* ZrSi on Si(110), with segregated As: r²SCAN with HSE06 band edges (remark: this method failed its lab check) electron barrier 0.25 eV, hole barrier 0.87 eV
* AgAl (space group P2/m): PBEsol volume 16.2 Å³/atom; vs measured: AgAl (R-3m): volume 17.18 Å³/atom (diffraction)
* RbPdTeO6 (space group P312): r²SCAN sizes of spin moments (with spin-orbit coupling, Pd) 0.24 μB, net spin moment (with spin-orbit coupling) 1.00 μB per formula unit
* orthorhombic VMo2B4 (space group #71): r²SCAN states at the Fermi level per eV per atom of its element (V 3d) 0.79, states at the Fermi level per eV per atom of its element (Mo 4d) 0.63, states at the Fermi level per eV per atom of its element (B 2p) 0.072
* orthorhombic CaYCuSi3 (space group #69): r²SCAN shear modulus 66.1 GPa, Young's modulus 159 GPa, Poisson ratio 0.20, density 3.97 g/cm³, hydrostatic bulk modulus 85.1 GPa, universal anisotropy index 0.26
* La3IrPd (space group C2/m): r²SCAN unscreened plasma energy of free electrons 2.51 eV, least unscreened plasma energy over polarisations 2.27 eV, lowest plasmon 10.60 eV, plasmonic quality −ε1/ε2 at 633 nm 0.08, sunlight absorbed by an opaque piece 47 %, daylight through a 10 nm film 37 %
* trigonal Cs4LaH2S2 (space group #164): r²SCAN formation energy -1.05 eV/atom
* trigonal Bi4GeTe6S (space group #164), hole carriers: r²SCAN + SOC (remark: The undoped crystal's own electrons and holes change the coefficient by 10 μV/K or more up to 10¹⁹ per cm³ at 300 K, up to 10²⁰ at 600 K and up to 10²⁰ at 900 K, and the second set's often at heavier doping and lower temperature too. Those values, of which some even have their sign reversed, hang on the gap, and on giving electrons and holes the same relaxation time. r2SCAN can close a real gap. HSE06 gives these bands a gap of 0.06 eV) Seebeck coefficient at 900 K (doping 1e+20 per cm³) 103 μV/K, Seebeck coefficient at 900 K (doping 1e+21 per cm³) 85 μV/K
* melt-quenched amorphous As0.5Te0.4Se0.1: r²SCAN+rVV10 (remark: a learned potential made the glass) harmonic heat capacity (500 K) 0.255 J/(g K), harmonic heat capacity (600 K) 0.256 J/(g K)
* KSrScSi2O7 (space group P21/c): r²SCAN electron mass (along b) 2.8 m_e, electron mass (at 12° from the normal to the bc plane) 3.2 m_e, electron mass (at 12° from c) 3.5 m_e
* Y2Zn3Ga4Al (space group P-4m2): r²SCAN volume 18.1 Å³/atom
* hexagonal Nb4TaC2N3 (space group #187): r²SCAN+SOC density of states within about 0.2 eV of the Fermi level 0.419 states/eV per atom
* tetragonal AgIn3P2Se2 (space group #115), P vacancy defect: r²SCAN+rVV10 with HSE06 band edges (remark: further charges may be stable) transition level above valence band (+1/-1) 0.65 eV, transition level below conduction band (+1/-1) 0.29 eV
* rhombohedral Zr6CBr12 (space group #148): r²SCAN+rVV10 formation energy -1.54 eV/atom
* I4/mmm NbGa3(001) on Fm-3m TaN(100): r²SCAN+rVV10 work of separation 2.55 J/m², shortest distance across 2.23 Å, contact potential 1.29 eV
* monoclinic RbCN5O3 (space group #14): r²SCAN electrons per atom (filled shells, Rb 4p) 6.0, band centre from the valence band top (filled shells, Rb 4p) -9.38 eV, electrons per atom (filled shells, C 2p) 2.1, band centre from the valence band top (filled shells, C 2p) -6.50 eV, electrons per atom (filled shells, N 2p) 2.8, band centre from the valence band top (filled shells, N 2p) -5.65 eV
* trigonal YbMgCdP2 (space group #156): HSE06 calculated least direct gap 1.47 eV, calculated band gap with spin-orbit coupling 0.93 eV, calculated least direct gap with spin-orbit coupling 1.15 eV
* monoclinic Rb6AuH2Cl3 (space group #12): r²SCAN+rVV10 shifted to the HSE06 gap refractive index at 589 nm (at 37° from a) 1.70, refractive index at 589 nm (at 50° from c) 1.72, refractive index at 589 nm (along b) 1.73
* orthorhombic Li2PtCl6 (space group #58): r²SCAN energy above hull 24 meV/atom, cohesive energy 3.14 eV/atom, density 3.60 g/cm³, formation energy with spin-orbit coupling -1.299 eV/atom
* triclinic C31H16BF13N2 (space group #1): r²SCAN+rVV10 distance to the next valence band 0.87 eV
* Ia-3 Lu2O3(100) with a P2_1 HfZrO4(001) [ferroelectric hafnia (100)] overlayer: r²SCAN+rVV10 work of separation 2.08 J/m², shortest distance across 2.08 Å, interface dipole 0.17 eV
* monoclinic BaPt2SnBi (space group #11): r²SCAN+rVV10 states at the Fermi level 0.45 per eV per atom
* AgCuSc2O4 (space group P-6m2): r²SCAN isochoric specific heat at 298 K 0.486 J/(g K)
* monoclinic LaTaO4 (lanthanum orthotantalate) (space group #13), calculated at 600 K: r²SCAN lattice thermal conductivity within one 100 nm grain (a) 2.8 W/(m K), lattice thermal conductivity within one 100 nm grain (b) 2.1 W/(m K), lattice thermal conductivity within one 100 nm grain (c) 2.9 W/(m K)
* P-4m2 Si3Ge(110) [diamond structure (100)] on Pbca PdS2(001): r²SCAN+rVV10 work of separation 1.54 J/m², shortest distance across 2.17 Å, interface dipole -0.54 eV
* TmCuSi (space group P63/mmc): r²SCAN electrons per atom (filled shells, Tm 5d) 2.2, band centre from the Fermi level (filled shells, Tm 5d) -2.98 eV, electrons per atom (filled shells, Cu 3d) 9.7, band centre from the Fermi level (filled shells, Cu 3d) -3.75 eV, electrons per atom (filled shells, Si 3p) 3.4, band centre from the Fermi level (filled shells, Si 3p) -2.84 eV
* monoclinic Be2CoCl6 (space group #15): r²SCAN+U electrons per atom (filled shells, Co 3d) 7.2, band centre from the valence band top (filled shells, Co 3d) -2.87 eV, electrons per atom (filled shells, Cl 3p) 5.4, band centre from the valence band top (filled shells, Cl 3p) -1.96 eV
* orthorhombic RbLiUTe3 (space group #63): r²SCAN+rVV10 energy above hull 5 meV/atom, cohesive energy 3.84 eV/atom, density 5.80 g/cm³, formation energy with spin-orbit coupling -1.178 eV/atom
* rhombohedral Ca4CePu3N8 (space group #166): r²SCAN formation energy -1.47 eV/atom
* trigonal ZrTaSnS6 (space group #156): rVV10 lowest optical phonon at the zone centre (negative if imaginary) 23.36 cm⁻¹
* orthorhombic Nb3V5Ag (space group #44): PET-OMat-S (machine-learned potential) lowest optical phonon at the zone centre (negative if imaginary) 86.58 cm⁻¹
* monoclinic CaGa3Ge (space group #8): vdW-DF-cx calculated band gap 0.00 eV